We ran hybrid DFT (HSE06) on HfO4Si (space group I41/amd, no. 141) (biaxial ε_∥ = +2%, (110) plane) and found that its volume is 11.0 Å³/atom. Measurements on unstrained HfO4Si (I41/amd) find a volume of 10.73 Å³/atom (diffraction).

We ran DFT (r2SCAN) on Ge7Si (space group P-4m2) and found that its volume is 22.4 Å³/atom.

When PdAuAgIn (space group I-4m2) (-2.4% biaxial strain in the (100) plane) is calculated with r2SCAN+SOC, the volume is 17.1 Å³/atom.

We ran DFT (r2SCAN) on CrLiO4Rb (space group P63, no. 173) and found that its volume is 16.4 Å³/atom. In experiments on CrLiO4Rb (P63), the volume is 16.92 Å³/atom (diffraction).

When Ba4InZn3 (space group Pmm2, no. 25) is calculated with DFT (r2SCAN), the volume is 36.5 Å³/atom.

We ran OFR2 on Ta3Nb2 (space group R-3m) and found that its volume is 17.7 Å³/atom.

We ran DFT (PBEsol) on VTi5C6 (space group C2/m) (+1.5% biaxial strain in the (100) plane) and found that its volume is 9.9 Å³/atom.

When Hg2Mg4S5Se (space group P3m1, no. 156) is calculated with PET-OMat-S (machine-learned potential), the volume is 24.9 Å³/atom.

We ran EAM (force field) on FeCoPt2 (space group I4/mmm) and found that its volume is 12.8 Å³/atom.

We ran DFT (PBEsol) on CoFe6Mn3Ni6 (space group I4mm, no. 107) (+1.5% [001] uniaxial strain) and found that its volume is 11.0 Å³/atom.

We ran PET-OMat-S (machine-learned potential) on AuCdCs2I (space group P4/nmm, no. 129) (at 6 GPa) and found that its volume is 33.5 Å³/atom.

When ErBi (space group Fm-3m) is calculated with r2SCAN+rVV10, the volume is 30.1 Å³/atom. Experimentally, it has a volume of 29.59 Å³/atom (diffraction).

When BaMgCu2P2 (space group P-3m1) is calculated with HSE12s, the volume is 18.9 Å³/atom.

When CrMoO6Sr2 (space group P21/c, no. 14) is calculated with r2SCAN+U, the volume is 12.1 Å³/atom.

We ran r2SCAN+rVV10 on As2PdRb4S8 (space group P-1, no. 2) and found that its volume is 28.3 Å³/atom.

We ran DFT (PBEsol) on IrMo3PtRu (space group Amm2, no. 38) (at 12 GPa) and found that its volume is 14.1 Å³/atom.

When Au3SiY2 (space group Pmm2, no. 25) is calculated with DFT (r2SCAN), the volume is 20.9 Å³/atom.

We ran DFT (r2SCAN) on TiNbCr4 (space group F-43m) and found that its volume is 13.5 Å³/atom.

When Co2CuF9 (space group C2, no. 5) is calculated with r2SCAN+U, the volume is 13.5 Å³/atom.

We ran DFT (r2SCAN) on Sb2O3 (space group P63mc) (at 8 GPa) and found that its volume is 12.9 Å³/atom. When Sb2O3 (Fd-3m) at ambient pressure is measured, the volume is 17.34 Å³/atom (diffraction).

When Ag2Te (space group P63/mmc) is calculated with DFT (r2SCAN), the volume is 25.4 Å³/atom. Experimentally, Ag2Te (P21/c) has a volume of 22.56 Å³/atom (297 K, diffraction).

When CCrLi2O7P (space group P21, no. 4) is calculated with r2SCAN+U, the volume is 10.7 Å³/atom.

When Lu3S2Se (space group P-3m1, no. 164) is calculated with GAM, the volume is 21.6 Å³/atom.

We ran DFT (r2SCAN) on La4Se3SCl4 (space group Pm) (-1.2% biaxial strain in the (001) plane) and found that its volume is 24.8 Å³/atom.